{"formula": "LuMn6Ge6 (P6/mmm, Z = 1)", "source": "measured", "cell volume [Å³]": 191.3}
{"formula": "ScP3O9 (I-43d, 208 atoms per cell, diffraction)", "source": "measured", "cell volume [Å³]": 2980}